First-principles data

| Formula | Space group | Case | measured | Theory | Remark | Result |
|---|---|---|---|---|---|---|
| InScS₃ | Cmc2₁ | - | - | LDA | - | enthalpy of formation -1.33 eV per atom |
| ScCuCaSeS₂ | Cmcm | - | - | HSE06 + SOC | - | intrinsic conductivity per unit relaxation time (σ/τ) at T = 900 K 0.00026 ×10¹⁸ per Ω m s |
| BaNbB₂O₆ | R3̄ | - | - | r²SCAN | - | enthalpy of formation -2.84 eV per atom |
| a-GeTeSe (atomic ratio Ge:Te:Se = 30:57:13) | - | - | - | r²SCAN+rVV10 | a learned potential made the glass; this method failed its lab check; its conductivities tend to be low | Allen-Feldman thermal conductivity at 300 K 0.133 W/m·K; thermal diffusivity (300 K) 0.110 mm²/s |
| CrCdO₄ | C2/m | - | - | r²SCAN | - | hole eff. mass (16° from [101̄]) 3.7 m_e; effective hole mass parallel to b 4.1 m_e; hole eff. mass (6° from [101]) 6.3 m_e |
| MgMn5Ti(PO4)6 | P1 | - | - | r²SCAN+U | - | elastic stiffness C45 2.4 GPa; elastic stiffness C46 -3.9 GPa; elastic stiffness C56 7.9 GPa |
| CrMg₂SrH₈ | P3̄m1 | - | - | r²SCAN | - | bare intraband plasma frequency ħω_p 1.50 eV; lowest unscreened intraband plasma energy over electric-field directions 0.60 eV; lowest volume plasmon energy Ep 1.26 eV; width of the transparent window on the high-energy side of the plasmon 1.58 eV; solar absorptance of an opaque sample 80 %; light transmittance τv of a 10 nm layer 93 % |
| alpha-Nb₃Br₈ | - | - | Nb3Br8 (R-3m): volume = 25.64 Å³/atom (diffraction) | r²SCAN+rVV10 | - | cell volume per atom 25.8 Å³/atom |
| PaFeRbO₄ | Imma | - | - | HSE06 | - | largest magnitude of the magnetisation integrated over one Fe-centred atomic sphere 3.42 Bohr magnetons |
| LaTiGe | P4/nmm | - | - | r²SCAN | - | cell volume per atom 23.9 Å³/atom |
| NiHf₆Te₂ | P6̄2m | - | - | r²SCAN | - | cell volume per atom 20.4 Å³/atom |
| C₇H₆N₄Zn | C2/c | H vacancy defect, 8f site at (0.01, 0.24, 0.88) | - | HSE06 | - | trap level Et − Ev (+/0) 1.26 eV; trap depth Ec − Et (+/0) 3.93 eV; trap level Et − Ev (0/-) 4.29 eV; trap depth Ec − Et (0/-) 0.90 eV |